Calculated properties

With r2SCAN+rVV10, we obtain for CaLaAsSe (R3m) a maximum phonon frequency of 249 cm⁻¹, a highest LO phonon frequency at Γ of 248 cm⁻¹, an average phonon frequency of 137 cm⁻¹, a Debye temperature θ$_{D}$ from the average phonon frequency of 263 K, a widest phononic band gap of 0 cm⁻¹ and a zero-point energy of 25.5 meV per atom. Calculations on yttrium zirconate (Y$_{2}$Zr$_{2}$O$_{7}$) (Fd$\bar{3}$m) with DFT (r2SCAN) yield a maximum phonon frequency of 791 cm⁻¹, an average phonon frequency of 326 cm⁻¹, a Debye temperature θ$_{D}$ from the average phonon frequency of 625 K, a widest phononic band gap of 82 cm⁻¹, a zero-point energy of 60.6 meV per atom and a mass-specific isochoric heat capacity at 298 K of 0.461 kJ/(kg K). With DFT (r2SCAN), we obtain for BaIn$_{2}$(P$_{2}$O$_{7}$)$_{2}$ (C2/c) a maximum phonon frequency of 1243 cm⁻¹, a highest LO phonon frequency at Γ of 1243 cm⁻¹, an average phonon frequency of 487 cm⁻¹, a Debye temperature θ$_{D}$ from the average phonon frequency of 934 K, a widest phononic band gap of 176 cm⁻¹ and a zero-point energy of 90.6 meV per atom. Calculations on KPrTe2 (R-3m) with r2SCAN+rVV10 yield a maximum phonon frequency of 168 cm⁻¹, a highest LO phonon frequency at Γ of 168 cm⁻¹, an average phonon frequency of 98 cm⁻¹, a Debye temperature θ$_{D}$ from the average phonon frequency of 188 K, a widest phononic band gap of 0 cm⁻¹ and a zero-point energy of 18.3 meV per atom. Calculations on hexagonal lanthanum trichloride with r2SCAN+rVV10 yield a maximum phonon frequency of 258 cm⁻¹, an average phonon frequency of 159 cm⁻¹, a Debye temperature θ$_{D}$ from the average phonon frequency of 306 K, a widest phononic band gap of 8 cm⁻¹, a zero-point energy of 29.6 meV per atom and a mass-specific isochoric heat capacity at 298 K of 0.385 kJ/(kg K). Experimentally, it has a Debye temperature of 239 K (calorimetric, relaxation calorimetry). Calculations on Ag2GaBO4 (I-4) with DFT (r2SCAN) yield a maximum phonon frequency of 954 cm⁻¹, a highest LO phonon frequency at Γ of 954 cm⁻¹, an average phonon frequency of 389 cm⁻¹, a Debye temperature θ$_{D}$ from the average phonon frequency of 746 K, a widest phononic band gap of 128 cm⁻¹ and a zero-point energy of 72.3 meV per atom. Calculations on Cs3OBr (P63/mmc) with r2SCAN+rVV10 yield a maximum phonon frequency of 339 cm⁻¹, an average phonon frequency of 96 cm⁻¹, a Debye temperature θ$_{D}$ from the average phonon frequency of 184 K, a widest phononic band gap of 46 cm⁻¹, a zero-point energy of 17.8 meV per atom and a mass-specific isochoric heat capacity at 298 K of 0.245 kJ/(kg K). Calculations on Ti$_{2}$CdC (P6$_{3}$/mmc) with DFT (r2SCAN) yield a maximum phonon frequency of 662 cm⁻¹, an average phonon frequency of 305 cm⁻¹, a Debye temperature θ$_{D}$ from the average phonon frequency of 585 K, a widest phononic band gap of 172 cm⁻¹, a zero-point energy of 56.7 meV per atom and a mass-specific isochoric heat capacity at 298 K of 0.367 kJ/(kg K). Calculations on Ba(N$_{3}$)Cl (P2$_{1}$/m) with DFT (r2SCAN) yield a maximum phonon frequency of 2208 cm⁻¹, a highest LO phonon frequency at Γ of 2208 cm⁻¹, an average phonon frequency of 427 cm⁻¹, a Debye temperature θ$_{D}$ from the average phonon frequency of 820 K, a widest phononic band gap of 743 cm⁻¹ and a zero-point energy of 79.5 meV per atom. Calculations on ZrAuIn (F$\bar{4}$3m) with DFT (r2SCAN) yield a maximum phonon frequency of 201 cm⁻¹, a highest LO phonon frequency at Γ of 185 cm⁻¹, an average phonon frequency of 136 cm⁻¹, a Debye temperature θ$_{D}$ from the average phonon frequency of 262 K, a widest phononic band gap of 14 cm⁻¹ and a zero-point energy of 25.4 meV per atom. Calculations on Ca$_{4}$Sb$_{2}$Te (I$\bar{4}$2d) with r2SCAN+rVV10 yield a maximum phonon frequency of 225 cm⁻¹, an average phonon frequency of 131 cm⁻¹, a Debye temperature θ$_{D}$ from the average phonon frequency of 252 K, a widest phononic band gap of 13 cm⁻¹, a zero-point energy of 24.4 meV per atom and a mass-specific isochoric heat capacity at 298 K of 0.316 kJ/(kg K). With DFT (r2SCAN), we obtain for SrMgAsF (P4/nmm) a maximum phonon frequency of 373 cm⁻¹, a highest LO phonon frequency at Γ of 351 cm⁻¹, an average phonon frequency of 190 cm⁻¹, a Debye temperature θ$_{D}$ from the average phonon frequency of 365 K, a widest phononic band gap of 14 cm⁻¹ and a zero-point energy of 35.4 meV per atom. Calculations on AgCrZrS$_{4}$ (Imma) with DFT (r2SCAN) yield a maximum phonon frequency of 373 cm⁻¹, an average phonon frequency of 209 cm⁻¹, a Debye temperature θ$_{D}$ from the average phonon frequency of 400 K, a widest phononic band gap of 0 cm⁻¹, a zero-point energy of 38.8 meV per atom and a mass-specific isochoric heat capacity at 298 K of 0.417 kJ/(kg K). With DFT (r2SCAN), we obtain for InAlN$_{2}$ (Pna2$_{1}$) a maximum phonon frequency of 801 cm⁻¹, a highest LO phonon frequency at Γ of 801 cm⁻¹, an average phonon frequency of 430 cm⁻¹, a Debye temperature θ$_{D}$ from the average phonon frequency of 825 K, a widest phononic band gap of 72 cm⁻¹ and a zero-point energy of 80.0 meV per atom. Calculations on YPS (Pnma) with DFT (r2SCAN) yield a maximum phonon frequency of 425 cm⁻¹, an average phonon frequency of 224 cm⁻¹, a Debye temperature θ$_{D}$ from the average phonon frequency of 429 K, a widest phononic band gap of 41 cm⁻¹, a zero-point energy of 41.6 meV per atom and a mass-specific isochoric heat capacity at 298 K of 0.442 kJ/(kg K). Calculations on Co$_{6}$Al$_{5}$Si (Cmmm) with DFT (r2SCAN) yield a maximum phonon frequency of 437 cm⁻¹, an average phonon frequency of 280 cm⁻¹, a Debye temperature θ$_{D}$ from the average phonon frequency of 537 K, a widest phononic band gap of 0 cm⁻¹, a zero-point energy of 52.0 meV per atom and a mass-specific isochoric heat capacity at 298 K of 0.494 kJ/(kg K). With DFT (r2SCAN), we obtain for Rh$_{2}$CoSn (I4/mmm) a maximum phonon frequency of 235 cm⁻¹, an average phonon frequency of 158 cm⁻¹, a Debye temperature θ$_{D}$ from the average phonon frequency of 302 K, a widest phononic band gap of 0 cm⁻¹, a zero-point energy of 29.3 meV per atom and a mass-specific isochoric heat capacity at 298 K of 0.247 kJ/(kg K). With DFT (r2SCAN), we obtain for Y4C7 (P21/c) (remark: may be too low, without LO-TO splitting) a maximum phonon frequency of 1801 cm⁻¹. Calculations on Li4(O2)9 (P21/c) with DFT (r2SCAN) (remark: may be too low, without LO-TO splitting) yield a maximum phonon frequency of 1566 cm⁻¹. Calculations on WCoZn2O6 (R3) with r2SCAN+U yield a maximum phonon frequency of 841 cm⁻¹, a highest LO phonon frequency at Γ of 838 cm⁻¹, an average phonon frequency of 340 cm⁻¹, a Debye temperature θ$_{D}$ from the average phonon frequency of 652 K, a widest phononic band gap of 68 cm⁻¹ and a zero-point energy of 63.2 meV per atom. With r2SCAN+rVV10, we obtain for Ba$_{2}$CaGa$_{2}$P$_{4}$ (C2/m) a maximum phonon frequency of 378 cm⁻¹, a highest LO phonon frequency at Γ of 378 cm⁻¹, an average phonon frequency of 179 cm⁻¹, a Debye temperature θ$_{D}$ from the average phonon frequency of 344 K, a widest phononic band gap of 19 cm⁻¹ and a zero-point energy of 33.3 meV per atom. Calculations on CuAuF$_{5}$ (P$\bar{1}$) with DFT (r2SCAN) yield a maximum phonon frequency of 650 cm⁻¹ and a highest LO phonon frequency at Γ of 650 cm⁻¹. With DFT (r2SCAN), we obtain for NbRhSi (Pnma) (remark: may be too low, without LO-TO splitting) a maximum phonon frequency of 417 cm⁻¹. With r2SCAN+rVV10, we obtain for BaGa$_{2}$Te$_{2}$S$_{2}$ (Cccm) a maximum phonon frequency of 357 cm⁻¹, an average phonon frequency of 154 cm⁻¹, a Debye temperature θ$_{D}$ from the average phonon frequency of 295 K, a widest phononic band gap of 30 cm⁻¹, a zero-point energy of 28.6 meV per atom and a mass-specific isochoric heat capacity at 298 K of 0.276 kJ/(kg K).